Within r2SCAN+rVV10 shifted to the HSE06 gap, K2MgHfTe4 (space group No. 10) is found to have a refractive index approximately perpendicular to (001) at a wavelength of 589 nm of 2.91, a refractive index for 589 nm light polarised parallel to the b-axis of 3.46 and a refractive index n at 3° from [100] (λ = 589 nm) of 3.84.
Within HSE06, SiP (space group No. 12) is found to have a theoretical electronic band gap of 2.3 eV. When SiP (Cmc21) is measured, the band gap is 1.71 eV.
Within r²SCAN, NaAcRuH6 (space group No. 156) is found to have a formation energy relative to the convex hull of 0.0 meV atom⁻¹, a cohesive energy of the solid of 3.28 eV per atom, a ρ of 5.88 g/cm³ and a formation energy E_f calculated with spin–orbit coupling (SOC) of -0.509 eV per atom.
Within MACE-MPA-0 (machine-learned potential), GaAl4P2As3 (space group No. 119) is found to have a wavenumber of the lowest-lying optical phonon at the Brillouin zone centre (negative if imaginary) of 74.77 1/cm.
Cd7ZnTe8 (space group No. 216) was studied in r2SCAN+rVV10, where its Te 5p orbital occupancy per atom equals 5.1 and its normalized first moment of the occupied Te 5p projected density of states about the VBM equals -2.05 eV.
Within PBE0, N_O-N_O in Si2N2O (space group No. 36) is found to have a (+/2+) charge transition level above the VBM of 0.62 eV, a (0/+) charge transition level above the VBM of 2.18 eV and a (2-/0) charge transition level above the VBM of 3.11 eV.
Within r2SCAN + SOC, Li2PbPdCl8 (space group No. 2) is found to have a bandgap (r2SCAN, SOC included) of 0.75 eV.
Within r²SCAN, gallium replacing silicon at the interface of C54 TiSi2(311) on Si(111) (areal density 1.3 × 10¹⁴ cm⁻²) (remark: an idealized interface; this method failed its lab check) is found to have an n-type Schottky barrier Φ_Bn of 0.45 eV and a barrier height for hole injection from the contact of 0.33 eV.